First-principles data

Measurements on YGa2 (P6/mmm) find a volume of 21.05 Å³/atom (diffraction). Calculations on YGa2 in P6/mmm with HSEsol yield a volume of 20.4 Å³ per atom. Calculations on hexagonal TiIrGe in P-6m2 with HSE06 yield a volume of 14.8 Å³ per atom.